Simulation summary

- La<sub>2</sub>RhPdAu in #11: r2SCAN meta-GGA ε<sub>2</sub>^inter(0.5 eV) 61, ε<sub>2</sub>^inter(0.75 eV) 39, ε<sub>2</sub>^inter(1 eV) 28, ε<sub>2</sub>^inter(1.25 eV) 20, ε<sub>2</sub>^inter(1.5 eV) 19, ε<sub>2</sub>^inter(2 eV) 17
- cubic TbAs(100) on a monoclinic HfO<sub>2</sub>(111) substrate: r²SCAN+rVV10 minimum distance across the interface d<sub>min</sub> 2.24 Å, dipole potential step across the interface 0.0344 eV
- cinnabar-type mercury(II) selenide: DFT-LDA V/N 24.3 A^3/atom; vs experiment: HgSe (F-43m): volume 28.15 Å³/atom (diffraction)
- C<sub>38</sub>H<sub>30</sub>Cl<sub>2</sub>O<sub>2</sub>P<sub>2</sub>Ru in #2: r²SCAN+rVV10 ΔH<sub>f</sub> -0.07 eV/atom
- ordered Mg<sub>0.25</sub>Zn<sub>0.75</sub>O in #8, n-type carriers: HSE06 + SOC Seebeck coefficient S at T = 900 K and doping concentration 1e+18 cm⁻³ -476 uV/K, Seebeck coefficient S at T = 900 K and doping concentration 1e+19 cm⁻³ -281 uV/K, Seebeck coefficient S at T = 900 K and doping concentration 1e+20 cm⁻³ -113 uV/K
- AsCl<sub>5</sub> (arsenic(V) chloride) in #194: r2SCAN meta-GGA (remark: doubtful) hole effective mass (harmonic mean over directions) 4.393 m_e
- rhombohedral tetraaluminium tricarbide in #166: HSE06 hybrid DFT lowest zone-centre optic mode frequency (negative when imaginary) 177.8 1/cm
- EuIrAgH<sub>6</sub> in #216: r2SCAN meta-GGA magnitude of the Eu spin magnetic moment with spin-orbit coupling 6.67 Bohr magnetons, net spin moment with SOC 6.98 μB per formula unit
- CdCoO<sub>3</sub> in #62: r2SCAN meta-GGA largest local moment 1.99 Bohr magnetons, magnetization 0.00 T, magnetic energy difference ΔE = E<sub>other</sub> − E<sub>FM</sub> (lowest-energy other order) -55 meV per magnetic atom
- Ba<sub>3</sub>CrO<sub>5</sub> in #140: r²SCAN+U Neel temperature 6.1 K, T<sub>ord</sub> (mean field) 7.8 K, Curie–Weiss temperature -2.3 K, bandwidth of spin-wave excitations 2.7 meV, speed of the fastest magnons 1.2 km/s, minimum spin-wave velocity 0.71 km/s
- ordered Hf<sub>0.5</sub>Zr<sub>0.5</sub>O<sub>2</sub>, neutral vacancy on the oxygen sublattice (on the site with bonds of Hf 2.04, Hf 2.14, Zr 2.17 Å), ordered ferroelectric, neutral: CCSD(T) embedded in RPA+ (remark: this method missed its lab check) formation energy relative to ½ O<sub>2</sub>(g) 6.99 eV
- Ca<sub>2</sub>LaPt<sub>9</sub> in #166: r2SCAN meta-GGA free-carrier plasma frequency 3.48 eV, √⟨v_F²⟩ 3.89 ×10⁵ m/s, ρλ 16.9 ×10⁻¹⁶ Ω m², lowest free-carrier plasma energy 2.71 eV, highest plasma frequency ω<sub>p</sub> in any direction 3.81 eV, electrical resistivity times electron mean free path (ρ·λ) for transport along the best axis 14.2 ×10⁻¹⁶ Ω m²
- PdPtSi in #62: r2SCAN meta-GGA free-carrier plasma frequency 3.39 eV, √⟨v_F²⟩ 5.83 ×10⁵ m/s, ρλ 26.6 ×10⁻¹⁶ Ω m², lowest free-carrier plasma energy 2.69 eV, highest plasma frequency ω<sub>p</sub> in any direction 3.71 eV, electrical resistivity times electron mean free path (ρ·λ) for transport along the best axis 21.3 ×10⁻¹⁶ Ω m²
- Pb2SSeSnTe in #44: MACE-MPA-0 (machine-learned potential) ΔH<sub>f</sub> -0.45 eV/atom
- FePdAs in #6: r2SCAN meta-GGA V/N 15.4 A^3/atom
- CdIn<sub>2</sub>Cl<sub>2</sub>F<sub>2</sub> in #12: r²SCAN+rVV10 shifted to the HSE06 gap direct absorption edge (α = 1 μm⁻¹) 3.33 eV, theoretical absorption onset relative to the band gap 0.30 eV, direct absorption edge (α = 10 μm⁻¹) 3.47 eV, α<sub>direct</sub> at λ = 589 nm 0.00 per μm, ideal PCE at 0.5 μm absorber thickness (direct transitions only) 1.9 %